Crystal, Space group, Method, E_form [eV per atom], experiment
ThMnSiN, P4/nmm, r2SCAN+rVV10, -1.06, -
HoMo6S8, R-3, r2SCAN+rVV10, -1.07, -
MnI2 (manganese(II) iodide), Pnnm, r2SCAN+U, -0.84, MnI2 (P-3m1): formation enthalpy = -59.3 kcal/mol (298 K)
Ca2GaGe3, P63mc, r2SCAN meta-GGA, -0.54, -
SnNbF7, P2_1/m, r2SCAN meta-GGA, -3.05, -
Hf3GeO7, R3m, DFT (PBE), -2.91, -
A15 Nb3Ga, Pm-3n, r2SCAN meta-GGA, -0.24, -
KCd4P3, R-3m, r2SCAN meta-GGA, -0.31, -
TaNbN, P3m1, AM05, -1.04, -
Na3WO4Cl, P4/nmm, r2SCAN meta-GGA, -2.28, -
GaSn2Br5, P-1, r2SCAN+rVV10, -0.74, -
Na6MnCl8, Fm-3m, r2SCAN meta-GGA, -2.01, -
Li5P, P-3m1, r2SCAN meta-GGA, -0.45, -
CrMo3, Fm-3m, DFT (PBEsol), 0.06, -
Tl2O, P-3m1, r2SCAN+rVV10, -0.68, Tl2O (R-3m): formation enthalpy = -178.7 kJ/mol (298 K)
TaN (tantalum nitride), P6_3/mmc, PET-OMat-S (machine-learned potential), -0.96, TaN (phase not stated): formation enthalpy = -252 kJ/mol (298 K)
PbPtSe, R3, r2SCAN meta-GGA, -0.45, -
NbVC2, P-6m2, optB88-vdW, -0.42, -
Y4C7, P2_1/c, r2SCAN meta-GGA, -0.45, -
AgSbI4, Imma, r2SCAN+rVV10, -0.31, -
MgAlBO4, I-4, r2SCAN meta-GGA, -2.80, -
BaCaP2S6, P2_1, DFT (PBE), -1.13, -
IrAu, P-6m2, DFT (PBEsol), 0.44, -
wurtzite indium antimonide, -, r2SCAN meta-GGA, -0.24, InSb (F-43m): formation enthalpy = -30.5 kJ/mol